DFT results

Formula & Space group & Case & experiment & Functional & Remark & Maximum zone-center phonon frequency (no LO-TO splitting) [cm⁻¹] \\
\hline
Mn8C & Fm-3m & - & - & GGA-PBEsol & doubtful; without LO-TO splitting & 735 \\
Zr3PtNiAgAl3 & P-6 & - & - & MACE-MPA-0 (machine-learned potential) & without LO-TO splitting & 308 \\
Y$_{2}$MnPdO$_{6}$ (yttrium manganese palladium oxide) & P2$_{1}$/c & - & - & r²SCAN+U & without LO-TO splitting & 547 \\
half-Heusler CuMgBi & F-43m & at 3 GPa & - & r²SCAN & without LO-TO splitting & 208 \\
anti-Th3P4-type Nd$_{4}$Sb$_{3}$ & - & - & - & r²SCAN+rVV10 & without LO-TO splitting & 154 \\
YZr$_{4}$O$_{9}$ (yttrium zirconium oxide) & P1 & - & - & r²SCAN & without LO-TO splitting & 662 \\
trigonal LiNbO$_{3}$ & - & under biaxial strain of -0.5% in the (0001) plane & unstrained LiNbO3 (R-3): highest zone-centre phonon = 738 cm⁻¹ (powder, Raman scattering) & GGA-PBEsol & without LO-TO splitting & 879 \\
PbMgSe$_{2}$ (lead magnesium selenide) & P4/mmm & - & - & MACE-MPA-0 (machine-learned potential) & without LO-TO splitting & 198 \\